orthorhombic Rb2Zn2F7 (Cmmm, No. 65) / r2SCAN / free-carrier plasma frequency: 1.30 eV / v_F,rms: 3.12 ×10⁵ m/s / ρλ: 90.8 ×10⁻¹⁶ Ω m² / minimum plasma frequency: 0.14 eV / largest intraband plasma frequency: 2.24 eV / electrical resistivity times electron mean free path (ρ·λ) for transport along the best axis: 30.6 ×10⁻¹⁶ Ω m²
wolframite-type NiMoO4 / HSE06 (remark: not the ground state; without LO-TO splitting) / top zone-centre optical mode: 898 cm⁻¹; vs experiment: highest zone-centre phonon = 852 cm⁻¹ (polycrystal, 295 K, Raman spectroscopy)